Computed values

Y2PtTe2 (space group No. 166); r2SCAN meta-GGA; density ρ: 6.46 g/cm3; formation energy with respect to competing phases: 343 meV per atom; cohesive energy (E_coh): 4.91 eV per atom; density of states at the Fermi energy: 0.05 per eV per atom
amorphous Co–Sc–Si (76 at.% Co, 11 at.% Sc and 13 at.% Si); r2SCAN meta-GGA (remark: a learned potential made the glass; this method failed its lab check); phononic thermal conductivity kph at 300 K: 0.83 W m-1 K-1
LiCdSbF6 (space group No. 149); r2SCAN with spin–orbit coupling; valence-band spin splitting Δv: 2 meV; spin splitting of the conduction band: 11 meV; coefficient α of the linear-in-k spin splitting in the conduction band: 0.19 eV Å
PdPt2Zn8 (space group No. 71); r2SCAN meta-GGA; 400–700 nm absorption cross section per volume of a sphere in water in the small-particle limit: 23 μm²/μm³; 700–1350 nm absorption cross section per volume of a sphere in water in the small-particle limit: 3.2 μm²/μm³
Ba2HfSnO6 (space group No. 225), at T = 600 K; r2SCAN meta-GGA; force from third-order IFCs as % of that from second-order IFCs at classical thermal displacements: 20; percentage share of four-phonon interactions in the scattering of heat-conducting phonons: 18; percentage contribution of tunneling to thermal conductivity: 11
Ag2MnAsS4 (space group I-4); r2SCAN meta-GGA; Bader volume averaged over Ag sites: 22.1 Å³; Bader volume averaged over Mn sites: 13.7 Å³; Bader volume averaged over As sites: 17.7 Å³; Bader volume averaged over S sites: 26.3 Å³
IrNb4Se10 (space group No. 2); r2SCAN+rVV10; Bader volume averaged over Ir sites: 17.1 Å³; Bader volume averaged over Nb sites: 13.5 Å³; Bader volume averaged over Se sites: 26.8 Å³
diindium trisulfide (space group No. 60); HSE06 hybrid DFT; calculated band gap: 1.38 eV [experimental value: In2S3 (I41/amd): band gap = 2.12 eV (powder, optical characterisation)]
Y2Ru (space group No. 139); r2SCAN+rVV10; real part ε1 of the complex permittivity for 633 nm light: -0.97; imaginary dielectric function ε2(633 nm): 16
2H-tungsten(IV) sulfide (space group No. 194), biaxially strained by -2% in the (0001) plane; GFN1-xTB (tight binding) (remark: doubtful: it relaxed to a cell whose proportions differ from the given one's by over 8%); volume: 16.5 Å3/atom [experimental value: unstrained WS2 (P63/mmc): volume = 17.68 Å³/atom (diffraction)]
Hf4CuAg (space group No. 123); r2SCAN meta-GGA; plasma frequency ωp: 3.15 eV; root-mean-square Fermi velocity: 3.73 ×10⁵ m/s; ρλ: 20.9 ×10⁻¹⁶ Ω m²; smallest principal plasma frequency: 2.41 eV; largest principal value of ωp: 3.46 eV; resistivity × MFP along the best axis: 16.9 ×10⁻¹⁶ Ω m²
Zr3TiF15 (space group No. 15); r2SCAN+U; E_hull: 0.0 meV per atom; density ρ: 4.37 g/cm3
orthorhombic PbCl2(100) with a tetragonal Sr2Nb5O9(001) overlayer; r2SCAN+rVV10 with HSE06 band edges (remark: this method failed a lab check: a barrier's change between two metals on one substrate); p-type Schottky barrier height: 4.03 eV
SrCoZn (space group No. 74); r2SCAN meta-GGA; Sr 4d contribution to N(EF) in states per eV per Sr atom: 0.44; Co 3d contribution to N(EF) in states per eV per Co atom: 0.27; Zn 3d contribution to N(EF) in states per eV per Zn atom: 0.005
Pb4ZrTi3O12 (space group I4mm), electrons; HSE06 with spin–orbit coupling; maximum power factor divided by relaxation time at 300 K: 16 ×10¹⁰ W/(m K² s); maximum power factor divided by relaxation time at 600 K: 31 ×10¹⁰ W/(m K² s); maximum power factor divided by relaxation time at 900 K: 43 ×10¹⁰ W/(m K² s)
YMg11In (space group C2/m); r2SCAN meta-GGA; elastic stiffness C11: 86.7 GPa; elastic stiffness C12: 19.5 GPa; elastic stiffness C13: 22.4 GPa; elastic stiffness C22: 82.5 GPa; elastic stiffness C23: 27.8 GPa; elastic stiffness C33: 79.2 GPa
CeB2O4Cl (space group P-1); HSE06 hybrid DFT; calculated band gap: 4.60 eV
Sr2Al3GaSe8 (space group Pm); DFT (PBEsol) (remark: doubtful); electron effective mass m*: 0.52 m_0
Rb2Li4Ac2BiSb3 (space group No. 8); HSE06 hybrid DFT; calculated band gap: 1.23 eV
PdGeSbO6 (space group C2/c); r2SCAN meta-GGA; hole effective mass at 5° from [101]: 1.3 m_0; hole effective mass along b: 1.5 m_0; hole effective mass at 24° from the a axis: 2.2 m_0
NbAu4Zn3 (space group No. 123); r2SCAN meta-GGA; lightness (L*): 80; a* coordinate in CIELAB color space: 0.00; CIELAB b*: -2; CIELAB chroma C*: 2
Zn2GaCr3Te8 (space group No. 166); r2SCAN+rVV10 (remark: without LO-TO splitting); highest optical phonon frequency at Γ: 257 cm⁻¹
ordered In0.25Al0.75BO3 (space group No. 155), at T = 300 K; r2SCAN meta-GGA; phononic part of the thermal conductivity for heat flow along the crystallographic a axis: 9.9 W m-1 K-1; lattice thermal conductivity along [010]: 9.9 W m-1 K-1; lattice part of the thermal conductivity along c: 11 W m-1 K-1
Ni2Si contact to Si(111), with segregated Sb; r2SCAN with HSE06 band edges (remark: this method failed its lab check); n-type Schottky barrier height: -0.04 eV; p-type Schottky barrier height: 1.16 eV